[DFT-PBEsol] NaCl-type NaBr: average linear thermal expansion coefficient at 300 K = 39.72 ppm/K, overall Grueneisen parameter (T = 300 K) = 1.670, constant-pressure heat capacity (Cp) at 300 K = 51.48 J/(mol K), S at 298.15 K = 86.34 J/(mol K); vs measured: linear thermal expansion coefficient 42.3 10⁻⁶/K (300 K), Grüneisen parameter 1.65 (NaCl structure, from thermal data), heat capacity 51.89 J/(mol K) (B1, 298 K), standard entropy 86.82 J/(mol K) (single crystal, 298.15 K, low-temperature calorimetry)
[DFT-PBEsol] CuAu-type GaInP2: average linear thermal expansion coefficient at 300 K = 4.844 ppm/K, overall Grueneisen parameter (T = 300 K) = 0.663, constant-pressure heat capacity (Cp) at 300 K = 89.32 J/(mol K), S at 298.15 K = 117.56 J/(mol K)
[PET-OMAD-S (machine-learned potential)] rocksalt NbC (space group Fm-3m): average linear thermal expansion coefficient at 300 K = 8.584 ppm/K, overall Grueneisen parameter (T = 300 K) = 2.397, constant-pressure heat capacity (Cp) at 300 K = 38.46 J/(mol K), S at 298.15 K = 40.48 J/(mol K); vs measured: linear thermal expansion coefficient 6.84 10⁻⁶/K (face-centred cubic), heat capacity 36.8 J/(mol K) (B1), standard entropy 37.26 J/(mol K) (298 K)
[PET-OMAD-S (machine-learned potential)] V3Ta (space group Fm-3m): average linear thermal expansion coefficient at 300 K = 9.873 ppm/K, overall Grueneisen parameter (T = 300 K) = 1.762, constant-pressure heat capacity (Cp) at 300 K = 96.00 J/(mol K), S at 298.15 K = 137.48 J/(mol K)
[PBEsol, harmonic] BiMgSrH (space group P-3m1), element: Sr: top-to-bottom frequency ratio of the lowest-lying gap in the PBEsol phonon spectrum (1 when there is no gap) = 1.46, phonon zero-point energy (ZPE) with the PBEsol functional = 52.1 meV/atom, vibrational entropy at 298 K (PBEsol) = 140.8 J/(mol K), phonon band centre of the Sr sublattice (DFT-PBEsol) = 79 1/cm, PBEsol average force constant of strontium = 40 N/m, 1D u_rms (Sr, 0 K, PBEsol) = 0.0552 Å
[PBEsol, harmonic] SrCdBiH (space group P-3m1), element: Sr: top-to-bottom frequency ratio of the lowest-lying gap in the PBEsol phonon spectrum (1 when there is no gap) = 3.03, phonon zero-point energy (ZPE) with the PBEsol functional = 47.8 meV/atom, vibrational entropy at 298 K (PBEsol) = 157.6 J/(mol K), phonon band centre of the Sr sublattice (DFT-PBEsol) = 83 1/cm, PBEsol average force constant of strontium = 40 N/m, 1D u_rms (Sr, 0 K, PBEsol) = 0.0532 Å
[PBEsol, harmonic] AlNaSiS4 (space group I-4): top-to-bottom frequency ratio of the lowest-lying gap in the PBEsol phonon spectrum (1 when there is no gap) = 1.03, phonon zero-point energy (ZPE) with the PBEsol functional = 48.3 meV/atom, vibrational entropy at 298 K (PBEsol) = 194.6 J/(mol K)
[PET-MAD, harmonic (on a structure that the potential relaxed and DFT didn't)] Ga2SrTe4 (space group I422), element: Sr: first phononic band gap edge ratio from a machine-learned interatomic potential (upper/lower, 1 when there is no gap) = 1.21, MLIP zero-point energy E_ZPE = 21.1 meV/atom, vibrational entropy at 298 K from a machine-learning potential = 310.1 J/(mol K), harmonic vibrational heat capacity at T = 298 K using a machine-learning force field (MLFF) = 169.4 J/(mol K), MLIP-predicted mean strontium phonon frequency = 83 1/cm, 1D u_rms (Sr, 298 K, ML potential) = 0.137 Å
[PET-OMAD-S (machine-learned potential)] BN (space group F-43m): average linear thermal expansion coefficient at 300 K = 1.795 ppm/K, overall Grueneisen parameter (T = 300 K) = 0.812, constant-pressure heat capacity (Cp) at 300 K = 17.058 J/(mol K), S at 298.15 K = 7.294 J/(mol K); vs measured: linear thermal expansion coefficient 1.15 10⁻⁶/K (300 K, handbook value), heat capacity 16 J/(mol K) (at 300 K); BN (phase not stated): standard entropy 14.81 J/(mol K) (298.15 K)
[r²SCAN, harmonic] YbZnSn (space group P63mc), element: Zn: ω_upper/ω_lower of the lowest phonon gap (r2SCAN, 1 if none) = 1.1, ZPVE (r²SCAN) = 20.5 meV/atom, r2SCAN vibrational entropy at 298 K = 129.6 J/(mol K), mean vibration frequency of zinc atoms with the r²SCAN meta-GGA = 129 1/cm, average force constant of the Zn atoms from the r2SCAN meta-GGA = 71 N/m, one-dimensional root-mean-square displacement of zinc at 0 K from r2SCAN = 0.0487 Å
[DFT-PBEsol] rocksalt HfC (space group Fm-3m), under 8 GPa: average linear thermal expansion coefficient at 300 K = 4.491 ppm/K, overall Grueneisen parameter (T = 300 K) = 1.497, constant-pressure heat capacity (Cp) at 300 K = 37.10 J/(mol K), S at 298.15 K = 37.46 J/(mol K); vs measured: HfC (Fm-3m) at ambient pressure: linear thermal expansion coefficient 6.48 10⁻⁶/K, heat capacity 38.2 J/(mol K); HfC (cubic, Fm-3m) at ambient pressure: standard entropy 39.5 J/(mol K) (298 K)
[DFT-PBE] rocksalt KF: average linear thermal expansion coefficient at 300 K = 36.33 ppm/K, overall Grueneisen parameter (T = 300 K) = 1.628, constant-pressure heat capacity (Cp) at 300 K = 50.02 J/(mol K), S at 298.15 K = 69.04 J/(mol K); vs measured: linear thermal expansion coefficient 34.8 10⁻⁶/K (300 K), Grüneisen parameter 1.48 (expansion), heat capacity 49.04 J/(mol K) (298 K), standard entropy 66.55 J/(mol K) (298 K)
[a learned potential, harmonic, on a structure that the potential relaxed and DFT didn't] CaPtP (space group P63/mmc): first phononic band gap edge ratio from a machine-learned interatomic potential (upper/lower, 1 when there is no gap) = 1.57, MLIP zero-point energy E_ZPE = 33.2 meV/atom, vibrational entropy at 298 K from a machine-learning potential = 102.3 J/(mol K)
[PET-OMAD-S (machine-learned potential)] Al2S3 (space group R-3c): lowest optical phonon frequency at Γ (imaginary shown as negative) = 168.0 1/cm, average linear thermal expansion coefficient at 300 K = 8.553 ppm/K, overall Grueneisen parameter (T = 300 K) = 1.227, constant-pressure heat capacity (Cp) at 300 K = 108.20 J/(mol K), S at 298.15 K = 107.95 J/(mol K); vs measured: Al2S3 (P61): heat capacity 105.1 J/(mol K) (298.15 K, evaluated compilation), standard entropy 117 J/(mol K) (298 K)
[PET-MAD, harmonic (on a structure that the potential relaxed and DFT didn't)] In3AgSr (space group I4mm), element: Sr: first phononic band gap edge ratio from a machine-learned interatomic potential (upper/lower, 1 when there is no gap) = 1.19, MLIP zero-point energy E_ZPE = 17.5 meV/atom, vibrational entropy at 298 K from a machine-learning potential = 236.5 J/(mol K), harmonic vibrational heat capacity at T = 298 K using a machine-learning force field (MLFF) = 122.5 J/(mol K), MLIP-predicted mean strontium phonon frequency = 85 1/cm, 1D u_rms (Sr, 298 K, ML potential) = 0.127 Å
[r²SCAN, quasi-harmonic to first order, at constant pressure, with the electrons' part, if any] SrCaTl6 (space group P4/mmm): heat capacity at constant pressure at 300 K (r2SCAN) = 216.0 J/(mol K)
[r²SCAN, harmonic] VBaO3F (space group Pnma): ω_upper/ω_lower of the lowest phonon gap (r2SCAN, 1 if none) = 1.28, ZPVE (r²SCAN) = 61.8 meV/atom, r2SCAN vibrational entropy at 298 K = 142.2 J/(mol K)
[PET-OMAD-S (machine-learned potential)] PbFCl-type CaFCl: lowest optical phonon frequency at Γ (imaginary shown as negative) = 140.8 1/cm, average linear thermal expansion coefficient at 300 K = 22.46 ppm/K, overall Grueneisen parameter (T = 300 K) = 1.696, constant-pressure heat capacity (Cp) at 300 K = 70.68 J/(mol K), S at 298.15 K = 84.09 J/(mol K)
[DFT-PBEsol] AlCuAg (space group P3m1): lowest optical phonon frequency at Γ (imaginary shown as negative) = 83.28 1/cm, average linear thermal expansion coefficient at 300 K = 17.79 ppm/K, CTE perpendicular to c at 300 K = 19.82 ppm/K, c-axis coefficient of thermal expansion (CTE) at 300 K = 13.71 ppm/K, overall Grueneisen parameter (T = 300 K) = 2.371, constant-pressure heat capacity (Cp) at 300 K = 73.83 J/(mol K)
[r²SCAN, harmonic] CdAgI3 (space group Cc), element: Ag: ω_upper/ω_lower of the lowest phonon gap (r2SCAN, 1 if none) = 1.46, ZPVE (r²SCAN) = 14.2 meV/atom, r2SCAN vibrational entropy at 298 K = 278.5 J/(mol K), mean vibration frequency of silver atoms with the r²SCAN meta-GGA = 63 1/cm, average force constant of the Ag atoms from the r2SCAN meta-GGA = 35 N/m, one-dimensional root-mean-square displacement of silver at 0 K from r2SCAN = 0.0627 Å
[DFT-PBEsol] GaBP2 (space group P3m1): lowest optical phonon frequency at Γ (imaginary shown as negative) = 114.6 1/cm, average linear thermal expansion coefficient at 300 K = 4.160 ppm/K, CTE perpendicular to c at 300 K = 4.516 ppm/K, c-axis coefficient of thermal expansion (CTE) at 300 K = 3.446 ppm/K, overall Grueneisen parameter (T = 300 K) = 0.672, constant-pressure heat capacity (Cp) at 300 K = 77.04 J/(mol K)
[PET-OMAD-S (machine-learned potential)] HfSn3O8 (space group Immm): average linear thermal expansion coefficient at 300 K = 3.711 ppm/K, overall Grueneisen parameter (T = 300 K) = 0.810, constant-pressure heat capacity (Cp) at 300 K = 229.7 J/(mol K), S at 298.15 K = 231.0 J/(mol K)
[PET-MAD, harmonic (on a structure that the potential relaxed and DFT didn't)] BaNi2GeP (space group Pnma): first phononic band gap edge ratio from a machine-learned interatomic potential (upper/lower, 1 when there is no gap) = 1.03, MLIP zero-point energy E_ZPE = 33.8 meV/atom, vibrational entropy at 298 K from a machine-learning potential = 167.0 J/(mol K), harmonic vibrational heat capacity at T = 298 K using a machine-learning force field (MLFF) = 115.0 J/(mol K)
[PBEsol, quasi-harmonic to first order, at constant pressure, with the electrons' part, if any] BaSi8 (space group P-3m1): isobaric heat capacity Cp at 300 K (PBEsol) = 190.8 J/(mol K)